Within HSE06, X1-thulium oxyorthosilicate (remark: 4f levels left out) is found to have a theoretical electronic band gap of 6.5 eV.
Within HSE06, B4 O8 Th1 in C2/c is found to have a theoretical electronic band gap of 6.9 eV.
The (110) surface of Al4 La1 Y5 in P4/mmm (10.0 Å film) was studied in HSE06, where its theoretical electronic band gap equals 0.0 eV.
copper germanium sulfide in Imm2 was studied in HSE06, where its theoretical electronic band gap equals 0.7 eV. In experiments on Cu2GeS3 (Cc), the band gap is 1.59 eV (exciton photoluminescence).
C7H14ClN10O6Sm in P-1 was studied in HSE06 (remark: 4f levels left out), where its theoretical electronic band gap equals 5.3 eV.
Within G0W0 with spin-orbit coupling, O6 Sb1 Sc1 Sr2 in P21/c is found to have a theoretical electronic band gap of 6.6 eV.
C5H16NO5P in P-1 was studied in r2SCAN+rVV10, where its theoretical electronic band gap equals 5.8 eV.
BaSr10Ca6 in P-31m was studied in r2SCAN, where its theoretical electronic band gap equals 0.0 eV.
Within r2SCAN, Al1 Mg1 P3 Si1 in Cm is found to have a theoretical electronic band gap of 0.8 eV.
Within vdW-DF-cx, Li1 Os1 Pb1 V1 in F-43m is found to have a theoretical electronic band gap of 0.2 eV.
Within optB86b-vdW, Ba2 Pb1 S1 Se3 Sn1 in Pm is found to have a theoretical electronic band gap of 1.3 eV.
Within HSE06, Zr2NbCo2 in Immm is found to have a theoretical electronic band gap of 0.0 eV.